First-principles data

Crystal & Space group & Method & Mean atomic volume at T = 300 K from the PBEsol functional with lattice vibrations [Å3/atom] & experiment \\
\hline
ZnAl3Sb4 & P-43m & PBEsol, at 300 K with vibrations & 28.84 & - \\
LaFe$_{4}$P$_{12}$ & #204 & PBEsol, at 300 K with vibrations & 13.76 & volume 14.13 Å³/atom (diffraction) \\
Zr$_{5}$Ir$_{3}$H & #193 & PBEsol, at 300 K with vibrations & 17.00 & - \\
antiperovskite La$_{3}$InN & #221 & PBEsol, at 300 K with vibrations & 26.20 & volume 26.96 Å³/atom (diffraction) \\
BaPd$_{5}$P$_{3}$ & #63 & PBEsol, at 300 K with vibrations & 17.22 & - \\
AuAl$_{9}$ & #63 & PBEsol, at 300 K with vibrations & 17.18 & - \\